Calculated properties

compound, symmetry, method, r2SCAN gap with the coupling [eV], expt.
bixbyite Al₂O₃, No. 206, r2SCAN + spin-orbit coupling, 6.31, Al2O3 (phase not stated): band gap 8.8 eV (approximate)
Sr2InReN4, P-1, r2SCAN + spin-orbit coupling, 1.63, -
C₇H₅ClO₃, No. 14, r2SCAN + spin-orbit coupling, 2.89, -
(NH4)2B12H12, Fm-3, r2SCAN + spin-orbit coupling, 6.28, -
BaLa2O4, Cmcm, r2SCAN + spin-orbit coupling, 3.06, -
Rb2ScSi4O10F, P21/m, r2SCAN + spin-orbit coupling, 5.75, -
C₁₈H₃₀N₁₂NiO₈S₆, No. 2, r2SCAN + spin-orbit coupling, 1.92, -
Hf1 O7 P2, No. 14, r2SCAN + spin-orbit coupling, 5.81, -
Ag5 F8 Na3, No. 166, r2SCAN + spin-orbit coupling, 0.48, -
Bi1 Mg3 Sb1, No. 156, r2SCAN + spin-orbit coupling, 0.10, -
BaCdPF, P4/nmm, r2SCAN + spin-orbit coupling, 1.44, -
Ca1 Ge6 Na2 O14, No. 5, r2SCAN + spin-orbit coupling, 3.63, -
Pb3Te2At2, C2/m, r2SCAN + spin-orbit coupling, 0.48, -
Sr4Nb2O9, P63/m, r2SCAN + spin-orbit coupling, 4.33, -
Ge1 P2 Se6, No. 146, r2SCAN + spin-orbit coupling, 0.57, -
Mo1 Te4 W1, No. 187, r2SCAN + spin-orbit coupling, 0.66, -
CsTlAg2Cl4, I222, r2SCAN + spin-orbit coupling, 2.46, -
C₆H₈O₆U, No. 2, r2SCAN + spin-orbit coupling, 2.61, -
C₁₀H₁₈O₆, No. 14, r2SCAN + spin-orbit coupling, 6.27, -
Cl8 K2 Pb1, No. 12, r2SCAN + spin-orbit coupling, 1.87, -
Ce4 O10 Th1, No. 87, r2SCAN + spin-orbit coupling, 2.07, -
Rb2Si3B2O10, Fdd2, r2SCAN + spin-orbit coupling, 6.22, -
RbVO3, Pbcm, r2SCAN + spin-orbit coupling, 3.45, "band gap 3.1 eV (powder, 295 K, diffuse reflectance)"
Br6 Ca1 Ge1 Tl2, No. 146, r2SCAN + spin-orbit coupling, 3.29, -
LiBC₂O₄F₂·2H₂O, No. 14, r2SCAN + spin-orbit coupling, 3.77, -
shannonite (Pb₂O(CO₃)), -, r2SCAN + spin-orbit coupling, 3.56, -
Br8 Cs1 H2 Pa1, No. 2, r2SCAN + spin-orbit coupling, 2.09, -
RbTl2BSe3, P21/m, r2SCAN + spin-orbit coupling, 1.24, -
Ba2 Si1, No. 62, r2SCAN + spin-orbit coupling, 0.16, -
Br12 Ca1 Cs4 Sn3, No. 229, r2SCAN + spin-orbit coupling, 1.33, -
C₁₆H₂₂ORu, No. 2, r2SCAN + spin-orbit coupling, 3.64, -
Al1 P1 S4, No. 112, r2SCAN + spin-orbit coupling, 2.96, -